DFT results

## Sn4Sb3Se (Cmmm)
r²SCAN+rVV10 results
rigidity modulus: 29.1 GPa
tensile modulus: 75.1 GPa
ν: 0.29
crystallographic density D$_x$: 6.85 g/cc
bulk modulus −V(∂P/∂V): 59.8 GPa
universal elastic anisotropy index: 1.4

## monoclinic WRh$_2$ (P2$_1$/m, monoclinic)
DFT (r2SCAN) results
rigidity modulus: 156 GPa
tensile modulus: 402 GPa

## monoclinic Ca$_3$Pt$_2$Zn$_4$ (C2/m, monoclinic)
DFT (r2SCAN) results
rigidity modulus: 18.3 GPa
tensile modulus: 49.1 GPa
ν: 0.34
crystallographic density D$_x$: 6.84 g/cc
bulk modulus −V(∂P/∂V): 47.9 GPa
universal elastic anisotropy index: 2.0

## Mn6GePo4 (I4/mmm)
r²SCAN+rVV10 results
rigidity modulus: 17 GPa
tensile modulus: 41 GPa

## permanganate of potash (Pnma, #62)
DFT (r2SCAN) results
rigidity modulus: 7.0 GPa
tensile modulus: 18.9 GPa
ν: 0.35
crystallographic density D$_x$: 2.79 g/cc
bulk modulus −V(∂P/∂V): 20.7 GPa
universal elastic anisotropy index: 3.9
expt.: density = 2.7 g/cm³ (orthorhombic, 298 K)

## TaON (I41md)
DFT (r2SCAN) results
rigidity modulus: 73.4 GPa
tensile modulus: 198 GPa
ν: 0.35
crystallographic density D$_x$: 8.93 g/cc
bulk modulus −V(∂P/∂V): 209 GPa
universal elastic anisotropy index: 1.5

## P12O25 (P21/m)
r²SCAN+rVV10 results
rigidity modulus: 31 GPa
tensile modulus: 76 GPa

## tetragonal Tb$_4$PtZn$_3$ (P4/mmm, tetragonal)
DFT (r2SCAN) results
rigidity modulus: 37 GPa
tensile modulus: 95 GPa

## ZrAgZn (P63/mmc)
DFT (r2SCAN) results
rigidity modulus: 42.8 GPa
tensile modulus: 114 GPa
ν: 0.33
crystallographic density D$_x$: 8.31 g/cc
bulk modulus −V(∂P/∂V): 110 GPa
universal elastic anisotropy index: 1.5

## hexagonal SrRh$_3$Zn$_2$ (P6/mmm, hexagonal)
DFT (r2SCAN) results
rigidity modulus: 53.6 GPa
tensile modulus: 141 GPa
ν: 0.32
crystallographic density D$_x$: 8.39 g/cc
bulk modulus −V(∂P/∂V): 127 GPa
universal elastic anisotropy index: 0.16

## orthorhombic CoZnGa (Pmmm, orthorhombic)
DFT (r2SCAN) results
rigidity modulus: 66 GPa
tensile modulus: 166 GPa

## triclinic Li$_4$Al$_2$Ti$_5$Nb$_4$O$_{25}$ (P1, triclinic)
DFT (r2SCAN) results
rigidity modulus: 71 GPa
tensile modulus: 186 GPa

## monoclinic BaBSe$_3$ (C2/m, monoclinic)
r²SCAN+rVV10 results
rigidity modulus: 9.9 GPa
tensile modulus: 26.1 GPa
ν: 0.32
crystallographic density D$_x$: 4.46 g/cc
bulk modulus −V(∂P/∂V): 19.0 GPa
universal elastic anisotropy index: 3.5

## orthorhombic Ba$_3$Au$_4$Sb$_4$ (Immm, orthorhombic)
r²SCAN+rVV10 results
rigidity modulus: 29 GPa
tensile modulus: 74 GPa

## monoclinic BaZnAs$_2$O$_7$ (P2$_1$/c, monoclinic)
DFT (r2SCAN) results
rigidity modulus: 30.2 GPa
tensile modulus: 77.2 GPa
ν: 0.28
crystallographic density D$_x$: 4.78 g/cc
bulk modulus −V(∂P/∂V): 57.9 GPa
universal elastic anisotropy index: 0.66

## SrH2 (P63/mmc)
DFT (r2SCAN) results
rigidity modulus: 26.7 GPa
tensile modulus: 65.8 GPa
ν: 0.23
crystallographic density D$_x$: 3.58 g/cc
bulk modulus −V(∂P/∂V): 38.3 GPa
universal elastic anisotropy index: 0.64
expt.: bulk modulus = 42.4 GPa (extrapolated to zero pressure from above about 7 GPa, at room temperature, by x-ray diffraction under compression, on a powder); SrH2 (distorted PbCl2 type, Pnma): density = 3.27 g/cm³

## Fe3Co (C2/m)
DFT (r2SCAN) results
rigidity modulus: 99.9 GPa
tensile modulus: 256 GPa
ν: 0.28
crystallographic density D$_x$: 8.20 g/cc
universal elastic anisotropy index: 0.48

## Sr3GaRhO6 (R-3c)
DFT (r2SCAN) results
rigidity modulus: 66.8 GPa
tensile modulus: 170 GPa
ν: 0.28
crystallographic density D$_x$: 6.06 g/cc
bulk modulus −V(∂P/∂V): 126 GPa
universal elastic anisotropy index: 0.45

## trigonal Ba$_6$IrO (P$\bar{3}$1m, trigonal)
r²SCAN+rVV10 results
rigidity modulus: 4.2 GPa
tensile modulus: 11.4 GPa
ν: 0.35
crystallographic density D$_x$: 4.54 g/cc
bulk modulus −V(∂P/∂V): 12.0 GPa
universal elastic anisotropy index: 15

## tetragonal Co$_2$Pt$_9$Zn (P4/mmm, tetragonal)
DFT (r2SCAN) results
rigidity modulus: 89.3 GPa
tensile modulus: 238 GPa
ν: 0.34
crystallographic density D$_x$: 18.4 g/cc
bulk modulus −V(∂P/∂V): 241 GPa
universal elastic anisotropy index: 0.32

## tetragonal AgHg$_2$InSe$_4$ (I$\bar{4}$2m, tetragonal)
r²SCAN+rVV10 results
rigidity modulus: 12 GPa
tensile modulus: 33 GPa

## orthorhombic LaSi (lanthanum monosilicide) (Cmcm, orthorhombic)
DFT (r2SCAN) results
rigidity modulus: 44.9 GPa
tensile modulus: 110 GPa
ν: 0.22
crystallographic density D$_x$: 5.37 g/cc
bulk modulus −V(∂P/∂V): 64.1 GPa
universal elastic anisotropy index: 0.43
expt.: LaSi (Pnma): density = 5.43 g/cm³ (X-ray)

## rhombohedral ScSbTe$_3$ (R3m, rhombohedral)
DFT (r2SCAN) results
rigidity modulus: 17 GPa
tensile modulus: 41 GPa

## triclinic ordered Sb$_2$Se$_{2.25}$S$_{0.75}$ (P$\bar{1}$, triclinic)
r²SCAN+rVV10 results
rigidity modulus: 14 GPa
tensile modulus: 35 GPa

## KLiSO4 (P31c)
DFT (r2SCAN) results
rigidity modulus: 12.1 GPa
tensile modulus: 32.9 GPa
ν: 0.36
crystallographic density D$_x$: 2.40 g/cc
bulk modulus −V(∂P/∂V): 39.4 GPa
universal elastic anisotropy index: 6.2
expt.: KLiSO4 (P63): density = 2.393 g/cm³ (293 K)

## cubic SrCu$_3$Ge$_4$O$_{12}$ (Im$\bar{3}$, cubic)
r²SCAN+U results
rigidity modulus: 138 GPa
tensile modulus: 346 GPa

## cubic Mo$_2$Be$_3$Si (P4$_3$32, cubic)
DFT (r2SCAN) results
rigidity modulus: 151 GPa
tensile modulus: 368 GPa

## hexagonal RbAuPo (P6$_3$/mmc, hexagonal)
r²SCAN+rVV10 results
rigidity modulus: 14 GPa
tensile modulus: 37 GPa

## langasite-type La$_3$Ga$_5$ZrO$_{14}$
DFT (r2SCAN) results
rigidity modulus: 48 GPa
tensile modulus: 128 GPa

## orthorhombic CaSc$_2$O$_4$ (calcium scandate) (Pnma, orthorhombic)
r²SCAN+rVV10 results
rigidity modulus: 94 GPa
tensile modulus: 236 GPa

## alpha-strontium metatantalate
DFT (r2SCAN) results
rigidity modulus: 81.9 GPa
tensile modulus: 205 GPa
ν: 0.25
crystallographic density D$_x$: 7.64 g/cc
bulk modulus −V(∂P/∂V): 137 GPa
universal elastic anisotropy index: 0.44

## rhombohedral Zr$_8$CrCo$_{15}$ (R$\bar{3}$m, rhombohedral)
DFT (r2SCAN) results
rigidity modulus: 74 GPa
tensile modulus: 191 GPa